Computed values

V3S4 (trivanadium tetrasulfide) [C2/m] by DFT (r2SCAN) -> relative volume increase due to zero-point motion 0.67 % of volume, V(300 K) 16.81 A^3/atom, density at 300 K 3.97 g/cm³, static-lattice bulk modulus 82 GPa, modulus of hydrostatic compression at a temperature of 0 K 81 GPa, modulus of hydrostatic compression at a temperature of 300 K 79 GPa; vs expt.: volume 15.62 Å³/atom (diffraction)